In experiments on YRbS2 (R-3m), the volume is 26.95 Å³/atom (302 K, diffraction). According to r2SCAN+rVV10, YRbS2 [P4/nmm, no. 129] has a volume of 26.9 Å³/atom.
According to r2SCAN+rVV10, SnCa3S4 [Pm-3m, no. 221] has an electron effective mass of 0.23 m_e.
At the DFT-r2SCAN level, CuSrSi [P-6m2, no. 187] shows a density of 4.39 g/cm³, an energy above competing phases of 26 meV/atom, a cohesive energy of 3.83 eV/atom and a states at Fermi level of 0.50 per eV per atom.
When CoO(OH) (R-3m) is measured, the density is 4.72 g/cm³. At the r2SCAN+rVV10 level, cobalt oxyhydroxide (CoO(OH)) [R3m, no. 160] shows a density of 5.02 g/cm³ and a cohesive energy of 4.55 eV/atom.
At the DFT-PBEsol level, GaY4Ge3 [Pmm2, no. 25] shows a product of λ and the phonons' mean square energy of 92 meV² and a logarithmic mean energy of the phonons that couple of 16.6 meV.
According to DFT-r2SCAN, Sc2KF7 [Cmmm, no. 65] has a formation energy of -4.06 eV/atom.
According to GFN1-xTB (tight binding), GaIn2P2As [P3m1, no. 156] (+2% biaxial strain parallel to (10-10)) has an energy relative to the unstrained cell of 6.743 meV/atom and a mean in-plane stress, positive in tension of 2.137 GPa.
According to r2SCAN0, TiHfPb2O6 [Pmm2, no. 25] has a theoretical smallest direct gap of 4.736 eV.
At the DFT-HSE06 level, OsFeAs4 [P2_12_12, no. 18] shows a theoretical least direct gap of 1.38 eV.
According to DFT-r2SCAN, GaCuGeSiAs4 [I-4, no. 82] has a density of 5.14 g/cm³ and a cohesive energy of 3.53 eV/atom.
At the DFT-r2SCAN level, TiCu2 [Cmcm] (element: H) shows a mean binding energy of the H that fills it of 0.19 eV.
Measurements on OsO2 (P42/mnm) find a density of 11.44 g/cm³ (rutile, X-ray density) and a = 4.51, c = 3.19 Å (tetragonal). According to DFT-PBEsol, osmium dioxide (OsO2) [P4_2/mnm, no. 136] has a density of 11.56 g/cm³, a lattice constant a of 4.471 Å, a lattice constant c of 3.193 Å and a mean distance from the Os site to its 6 nearest neighbours of 1.986 Å.
At the DFT-r2SCAN level, the (100) surface of LiMgTa4O12 [Pmmm] (another cut) (remark: may be polar) shows a surface energy of 1.08 J/m2.
According to DFT-PBEsol, GaAlN2 [R-3m] (-0.8% uniaxial strain along [0001]) has a shear modulus (Hill average) of 184.2 GPa, a Young's modulus (Hill average) of 445.4 GPa, an elastic constant C11 of 552.3 GPa, an elastic constant C12 of 123.1 GPa and an elastic constant C13 of 87.27 GPa.
At the r2SCAN+D4 level, ScSF [C2/m] shows a formation energy of -3.07 eV/atom.
According to DFT-r2SCAN, AgTa5Hf2 [P4/mmm, no. 123] has a formation energy of 0.01 eV/atom.
According to an optimally tuned hybrid, normal spinel Mg2TiO4 [Fd-3m] has a theoretical band gap of 7.39 eV.
According to DFT-PBE, CuTmEuTe3 [Cmcm, no. 63] has a density of 7.36 g/cm³ and an energy above competing phases of -5 meV/atom.
According to DFT-PBE, Rh4Pt2Al7 [R-3m] has a magnetic moment of 0.00 μB/atom.
According to DFT-r2SCAN, KSbTe2 [R-3m] (temperature: 300, carriers: holes, doping: 19) has a mobility of holes at 300 K by AMSET along the second-best axis of 10 cm²/(V s), a holes' deformation potential of 2.2 eV and an electronic permittivity, as AMSET was given it of 11.8.
At the DFT-PBEsol level, Ag3Ta [Pm-3m, no. 221] (remark: without LO-TO splitting) shows a highest zone-center phonon of 140 cm-1.
According to VASP (PBEsol with hybrid band edges), CuGaSe2 (dopant: Mg, doping density: 10^19/cm³, growth: 850 °C at anion share 1 and Cu share 1) has a log10 of the holes per cm³ of 18.37 and a log10 of the compensating charge per cm³ of 20.37.
According to r2SCAN, from the optical spectrum, ReBiO4 [Cmcm, no. 63] has a plasma energy of the free electrons of 3.69 eV.
According to DFT-r2SCAN, PbAuCa2 [P4/mmm, no. 123] has a density of 7.61 g/cm³, an energy above competing phases of -3 meV/atom, a cohesive energy of 3.36 eV/atom and a states at Fermi level of 0.41 per eV per atom.